Measured properties

- Tb2Si2O7 (P-1, 44 atoms per cell, diffraction): volume of the conventional unit cell (measured) 534.4 Å³, or 12.14 Å³ per atom
- Lu4Os7Ge6 (U4Re7Si6 type, Im-3m, 34 atoms per cell): volume of the conventional unit cell (measured) 566.8 Å³, or 16.67 Å³ per atom
- Sn4P3 (As3Sn4 type, R-3m, hexagonal axes, 21 atoms per cell, X-ray diffraction): volume of the conventional unit cell (measured) 481.7 Å³, or 22.94 Å³ per atom
- BaCaC2O6 (P21/m, Z = 2, diffraction): volume of the conventional unit cell (measured) 266.4 Å³, or 13.32 Å³ per atom
- Bi12SiO20 (cubic, I23, Z = 2, 296 K): volume of the conventional unit cell (measured) 1032 Å³, or 15.63 Å³ per atom
- Cu4O3 (paramelaconite, I41/amd, Z = 4): volume of the conventional unit cell (measured) 338.4 Å³, or 12.09 Å³ per atom
- YbO (rock-salt, Fm-3m, Z = 4, impure sample): volume of the conventional unit cell (measured) 115.5 Å³, or 14.44 Å³ per atom
- Nd3TaO7 (C2221, 44 atoms per cell, 298 K, diffraction): volume of the conventional unit cell (measured) 632.8 Å³, or 14.38 Å³ per atom
- Tb(OH)3 (hexagonal, P63/m, 14 atoms per cell): volume of the conventional unit cell (measured) 124.2 Å³, or 8.87 Å³ per atom
- RhTe (NiAs type, P63/mmc, 4 atoms per cell, 298 K): volume of the conventional unit cell (measured) 77.93 Å³, or 19.48 Å³ per atom
- Na2USiO6 (I41/acd, 160 atoms per cell, diffraction): volume of the conventional unit cell (measured) 2164 Å³, or 13.52 Å³ per atom
- Ca3Sc2Ge3O12 (garnet, Ia-3d, 160 atoms per cell, X-ray diffraction): volume of the conventional unit cell (measured) 1962 Å³, or 12.26 Å³ per atom
- TlDyS2 (alpha-NaFeO2 type, R-3m, hexagonal axes, Z = 3): volume of the conventional unit cell (measured) 319.1 Å³, or 26.59 Å³ per atom
- CsF (rock-salt, Fm-3m, Z = 4, 298 K): volume of the conventional unit cell (measured) 217.1 Å³, or 27.14 Å³ per atom
- Rb2PdC2 (P-3m1, Z = 1, 4 K, neutron powder diffraction): volume of the conventional unit cell (measured) 130 Å³, or 26.01 Å³ per atom
- Ba3Si2As4 (C2/c, 36 atoms per cell, diffraction): volume of the conventional unit cell (measured) 1080 Å³, or 30.00 Å³ per atom
- NO2 (Im-3, 36 atoms per cell, single crystal, 140 K, single-crystal neutron diffraction): volume of the conventional unit cell (measured) 473.2 Å³, or 13.14 Å³ per atom
- ScTe (NiAs type, P63/mmc, Z = 2): volume of the conventional unit cell (measured) 99.69 Å³, or 24.92 Å³ per atom
- Nb3Sn (beta-W type, Pm-3n, Z = 2, constant across 50-90 at.% Nb samples): volume of the conventional unit cell (measured) 148.1 Å³, or 18.51 Å³ per atom
- OsTe2 (C2 (pyrite type), Pa-3, Z = 4): volume of the conventional unit cell (measured) 258.5 Å³, or 21.54 Å³ per atom
- TiPt8 (I4/mmm, Z = 2, diffraction): volume of the conventional unit cell (measured) 269.2 Å³, or 14.96 Å³ per atom
- MoH7C5NO7 (Pnma, Z = 4, 291 K, diffraction): volume of the conventional unit cell (measured) 901 Å³, or 10.73 Å³ per atom
- Ti2Co (Fd-3m, Z = 8, diffraction): volume of the conventional unit cell (measured) 304.8 Å³, or 12.70 Å³ per atom
- TbNiIn (P-62m, 9 atoms per cell, 300 K, powder XRD): volume of the conventional unit cell (measured) 178.3 Å³, or 19.81 Å³ per atom
- ThSb2 (P4/nmm, 6 atoms per cell, diffraction): volume of the conventional unit cell (measured) 173.8 Å³, or 28.97 Å³ per atom
- LiPd2Tl (ternary variant of Al3Ti type, I4/mmm, Z = 2): volume of the conventional unit cell (measured) 125.2 Å³, or 15.66 Å³ per atom
- Li3Sb (Fm-3m, Z = 4, diffraction): volume of the conventional unit cell (measured) 282.2 Å³, or 17.64 Å³ per atom
- ThP (Fm-3m, 8 atoms per cell, X-ray diffraction): volume of the conventional unit cell (measured) 197.8 Å³, or 24.73 Å³ per atom
- Mg3Sb2 (P-3m1, Z = 1, diffraction): volume of the conventional unit cell (measured) 130.9 Å³, or 26.18 Å³ per atom
- K2NaGaF6 (elpasolite, Fm-3m, Z = 4, X-ray diffraction): volume of the conventional unit cell (measured) 560.7 Å³, or 14.02 Å³ per atom
- KClO4 (F-43m, 24 atoms per cell, diffraction): volume of the conventional unit cell (measured) 416.8 Å³, or 17.37 Å³ per atom
- Mn2RuSi (F-43m, 16 atoms per cell): volume of the conventional unit cell (measured) 197.7 Å³, or 12.36 Å³ per atom